According to r2SCAN, wurtzite GaAs in P63mc (remark: without LO-TO splitting) has a highest zone-center phonon of 266 cm⁻¹. In experiments on GaAs (P63mc), the highest zone-centre phonon is 267 cm⁻¹ (nanostructure, Raman scattering at room temperature). At the r2SCAN level, KCd(NO2)3 in R3, No. 146 (remark: without LO-TO splitting) shows a highest zone-center phonon of 1381 cm⁻¹. At the PBEsol level, AgZnSn in F-43m, No. 216 (remark: without LO-TO splitting) shows a highest zone-center phonon of 156 cm⁻¹. According to r2SCAN, YBiO4 in I41/amd (remark: without LO-TO splitting) has a highest zone-center phonon of 716 cm⁻¹. According to PET-MAD-S 1.6 (machine-learned potential), Ge2Sn4SiC in Amm2 (+1.6% uniaxial strain along [100]) (remark: without LO-TO splitting) has a highest zone-center phonon of 521 cm⁻¹. At the MACE-MPA-0 (machine-learned potential) level, Ba2ZnGe in Amm2, No. 38 (remark: without LO-TO splitting) shows a highest zone-center phonon of 148 cm⁻¹. According to PBEsol, NaKS in P4/nmm, No. 129 (remark: without LO-TO splitting) has a highest zone-center phonon of 253 cm⁻¹. According to r2SCAN, ordered Ga0.5Al0.5N in P2/m, No. 10 (remark: without LO-TO splitting) has a highest zone-center phonon of 751 cm⁻¹. At the PBEsol level, Ag2Cu3Al in P2/m, No. 10 (remark: without LO-TO splitting) shows a highest zone-center phonon of 311 cm⁻¹. According to r2SCAN, MgTiO3 in Cmc21 (remark: without LO-TO splitting) has a highest zone-center phonon of 755 cm⁻¹. In experiments on MgTiO3 (R-3), the highest zone-centre phonon is 714 cm⁻¹ (powder, 293 K, Raman spectroscopy). According to HSE06, Pb2Zn2S3Te in Pm, No. 6 (remark: without LO-TO splitting) has a highest zone-center phonon of 330 cm⁻¹. According to PET-OMat-S (machine-learned potential), Ti4TaCo3 in P4/mmm, No. 123 (+1.6% [110] uniaxial strain) (remark: without LO-TO splitting) has a highest zone-center phonon of 301 cm⁻¹.